Simulation summary

When Ti10VSb5 (titanium vanadium antimonide) in I422 is calculated with DFT-r2SCAN, the Ti 3d partial density of states at the Fermi level per eV per Ti atom is 1.07, the V 3d partial density of states at the Fermi level per eV per V atom is 0.83, the Sb 5s partial density of states at the Fermi level per eV per Sb atom is 0.007 and the Sb 5p partial density of states at the Fermi level per eV per Sb atom is 0.072. We ran HISS on TaTiN2 (tantalum titanium nitride) in P31m and found that its atomic volume is 10.7 Å³ per atom. When a (1-10) slab of Cu2V2O7 (copper vanadium oxide) in P-1 (top layer Cu2O, then 3 O) is calculated with DFT-r2SCAN, the change in distance of the outermost O atoms from the slab midplane on relaxation is -0.06 Å. When Lu2Si2O7 in P2_1/c is calculated with r²SCAN shifted to the HSE06 gap, the direct absorption onset at α = 1 μm⁻¹ is 7.18 eV, the calculated E_onset − Eg is 0.49 eV, the direct absorption onset at α = 10 μm⁻¹ is 8.10 eV, the absorption coefficient at 589 nm from direct transitions is 0.00 per μm and the ideal solar cell efficiency for a 0.5 μm thick absorber with direct absorption only is 0.0 %. We ran r²SCAN+rVV10 on MgZnSnSiAs4 in I-4 and found that its modulus of rigidity is 32 GPa and its elastic modulus is 83 GPa. When Mg5S4Te in I-4m2 is calculated with r²SCAN+D3(BJ)-ATM, the lowest optical-branch frequency at the BZ center (negative for an imaginary mode) is 53.29 1/cm, the average high-frequency dielectric constant is 4.089, the static refractive index n(0) averaged over directions is 2.022 and the extraordinary minus ordinary refractive index is -0.004. We ran DFT-r2SCAN on intermetallic ScAuZn in P-6m2 and found that its bare Drude plasma energy is 4.70 eV, its minimum unscreened plasma energy over polarizations is 4.27 eV, its position of the lowest plasmon resonance is 11.78 eV, its plasmonic quality factor −ε1/ε2 at 633 nm is 0.43, its solar absorptivity of the opaque material is 38 % and its visible light transmission (VLT) through a 10 nm film is 33 %. When a small hole polaron in Sr4SbAsO in I4mm is calculated with r²SCAN+rVV10 (remark: no self-trapped carrier was found), the self-trapping energy EST is 0.00 eV. When Fr2MoOBr5 in I4mm (on the lattice of Fr2MoOCl5) is calculated with DFT-PBEsol (remark: without LO-TO splitting), the ω_max(Γ) is 950 1/cm. We ran DFT-r2SCAN on Mg2AgZn2 in C2/c and found that its plasma frequency is 6.55 eV, its root-mean-square Fermi velocity is 10.3 ×10⁵ m/s, its electrical resistivity times electron MFP is 12.8 ×10⁻¹⁶ Ω m², its minimum plasma energy ħω_p is 6.28 eV, its max. plasma freq. is 6.91 eV and its resistivity scaling figure of merit ρλ for the best axis is 11.8 ×10⁻¹⁶ Ω m². We ran revPBE on bcc K and found that its longitudinal sound speed cl is 2.39 km s⁻¹, its transverse sound velocity is 1.18 km s⁻¹ and its Debye temperature θD is 85.0 K. Experiment gives it a longitudinal speed of sound of 2.47 km/s (293 K), a transverse speed of sound of 1230 m/s, or 1.23 km/s (at 12 MHz) and a Debye temperature of 91 K (compiled low-temperature limit). When Li5AgIn4Al2Te12 in I-4 (gap: HSE06, wavelength: 248, period: 100, width: 27, height: 150) is calculated with r²SCAN with the gap of HSE06, with independent particles, the film refractive index at 248 nm is 2.80 and the imaginary part of the film's refractive index at 248 nm is 1.56. We ran DFT-HSE06 on B19 WIr and found that its formation energy from the elements is -0.33 eV atom⁻¹. When intermetallic MgRhPd14 in Amm2 is calculated with DFT-r2SCAN, the dNN(Mg–Pd) is 2.74 Å, the NN Pd–Pd separation is 2.74 Å and the dNN(Rh–Pd) is 2.74 Å. We ran DFT-r2SCAN on LaY5N6 (lanthanum yttrium nitride) in C2/m and found that its αh is 1.13, its binding energy of the hole polaron is 72 meV, its polaron-renormalized hole effective mass is 0.76 m_e and its effective longitudinal optical phonon frequency is 63 meV. When the (12-32) surface of Ca2Cu3Zn14 in R-3m is calculated with DFT-r2SCAN, the surface energy per unit area is 1.20 J/m². We ran r²SCAN+rVV10 on a two-dimensional (2D) nanosheet of VSe5 (vanadium selenide) in Cmcm (1 layer) and found that its magnetic moment is 0.17 μB/atom. When intermetallic ScAu2Al2 in I4/mmm is calculated with DFT-r2SCAN, the ⟨V_Bader⟩(Sc) is 12.4 Å^3, the ⟨V_Bader⟩(Au) is 32.4 Å^3 and the ⟨V_Bader⟩(Al) is 7.5 Å^3. We ran DFT-r2SCAN on intermetallic CaMg2Au in Cmcm and found that its Δa/a (%) per 1% ΔV/V is 0.29, its Δb/b (%) per 1% ΔV/V is 0.39 and its % change in c per 1% change in cell volume is 0.31. When C14H24Cu2O18 in P-1 is calculated with r²SCAN+rVV10, the second-order elastic constant C44 is 13.1 GPa, the second-order elastic constant C55 is 14.6 GPa, the second-order elastic constant C66 is 8.5 GPa, the second-order elastic constant C14 is -1.2 GPa, the second-order elastic constant C15 is -2.3 GPa and the second-order elastic constant C16 is -3.0 GPa. We ran DFT-HSE06 on Sb substituting for Se (next to 2 Mg and 2 Zn) in Mg3Zn3S4Se2 in Cm (1 in 6) and found that its calculated maximum gap around the Fermi energy is 1.202 eV, its calculated energy of the lowest unoccupied state relative to the highest occupied state is 1.202 eV, its M_tot per cell is 1 μB and its largest atomic spin magnetic moment is 0.317 μB. When intermetallic Pt2CuAg in R-3m is calculated with DFT-r2SCAN, the dNN(Pt–Cu) is 2.62 Å and the NN Ag–Ag separation is 2.76 Å. When Cd3Zn3SSe5 in P3m1 is calculated with DFT-HSE06, the atomic volume is 25.4 Å³ per atom. We ran DFT-r2SCAN on CoCrS3 (cobalt chromium sulfide) in P2_1/m and found that its Vzz(Co) is 1.82 ×10²¹ V/m², its asymmetry parameter of the electric field gradient at Co is 0.98, its modulus of the cobalt nuclear quadrupole coupling e²Qq/h is 18.5 MHz, its Co NQR frequency ν_NQR (highest line) is 3.56 MHz, its Vzz(Cr) is -1.54 ×10²¹ V/m² and its asymmetry parameter of the electric field gradient at Cr is 0.13. When intermetallic Pd5Pt6Al in Immm is calculated with DFT-r2SCAN, the calculated E_gap is 0.00 eV. We ran DFT-r2SCAN on intermetallic Ag7Au2In2 in C2/m and found that its NN Ag–Ag separation is 2.74 Å, its dNN(Ag–Au) is 2.75 Å and its dNN(Ag–In) is 2.84 Å. When Cu3GaAl2Se6 in C2 is calculated with DFT-r2SCAN, the conduction-band Fröhlich electron–phonon coupling constant is 0.201, the electron-polaron binding energy Eb is 7.3 meV, the conduction-band polaron mass is 0.15 m_e, the αh is 0.421, the binding energy of the hole polaron is 15 meV and the effective longitudinal optical phonon frequency is 36 meV. We ran harmonic phonons in HSE06 (as a correction to r²SCAN's) on γ-Mg2GeO4 and found that its average vibrational frequency calculated with the HSE06 hybrid functional is 426 1/cm, its HSE06 zero-point energy is 79.2 meV atom⁻¹, its HSE06-calculated lowest vibrational frequency among modes that double the unit cell (negative for an unstable mode) is 146 1/cm, its upper limit of the phonon spectrum calculated with HSE06 is 811 1/cm, its 1D u_rms (O, 0 K, HSE06) is 0.0504 Å and its ⟨F⟩_O (HSE06) is 258 N/m. When Sn2Mg2S3Se in Pmm2 is calculated with DFT-PBEsol (remark: without LO-TO splitting), the ω_max(Γ) is 324 1/cm. When kravtsovite (PdAg2S) is calculated with DFT-r2SCAN, the D(EF) is 0.10 per eV per atom. We ran DFT-r2SCAN on a (20-1) slab of FeV2S4 (iron vanadium sulfide) in C2/m (top layer S, then VS) and found that its mean of the two principal surface stresses (tension positive) is 1.5 N/m. When a potassium niobate/K0.5Ag0.5TaO3 heterostructure grown on SrTiO3(001) is calculated with a dielectric-dependent hybrid + spin-orbit coupling (remark: this method failed a lab check: barrier for electrons), the conduction band step from the first layer to the second layer is 0.795 eV.